When Sn2CdHgSe4 (Pm) is calculated with HSE06+D3 (remark: doubtful: two programs disagree under rev-vdW-DF2), the volume is 30.8 Å3/atom.
We ran DFT (r2SCAN) on Y2PtAl (Amm2) and found that its volume is 23.4 Å3/atom.
When platinum monoboride (P4/nmm) is calculated with AM05, the volume is 11.3 Å3/atom. Experimentally, PtB (P63/mmc) has a volume of 9.91 Å³/atom (diffraction).
We ran DFT (r2SCAN) on PtRhB2 (I-4m2) (external pressure of 1.5 GPa) and found that its volume is 13.3 Å3/atom.
We ran DFT (r2SCAN) on Nb3TiO8 (Pmmm) and found that its volume is 11.5 Å3/atom.
We ran DFT (r2SCAN) on LaCoTeO6 (P312) and found that its volume is 12.9 Å3/atom.
When SrMgAg2Zn2 (P-3m1) is calculated with DFT (r2SCAN), the volume is 21.7 Å3/atom.
When AlBiO4 (Cmmm) is calculated with DFT (PBEsol), the volume is 11.3 Å3/atom.
When C4H10Cl2N10Zn (C2/c) (biaxially strained by +3.6% in the (001) plane) is calculated with r²SCAN+D3(BJ), the volume is 11.2 Å3/atom. In the lab, unstrained C4H10Cl2N10Zn (C2/c) shows a volume of 11.06 Å³/atom (120 K, diffraction).
When Sr8P2N3 (C2/m) is calculated with r²SCAN+rVV10, the volume is 28.2 Å3/atom.
When Ba2IrZnO6 (Fm-3m) is calculated with MACE-MPA-0 (machine-learned potential) (remark: not the ground state), the volume is 13.9 Å3/atom.
When Ag2HgGeSe4 (I-42m) is calculated with r²SCANh, the volume is 26.5 Å3/atom.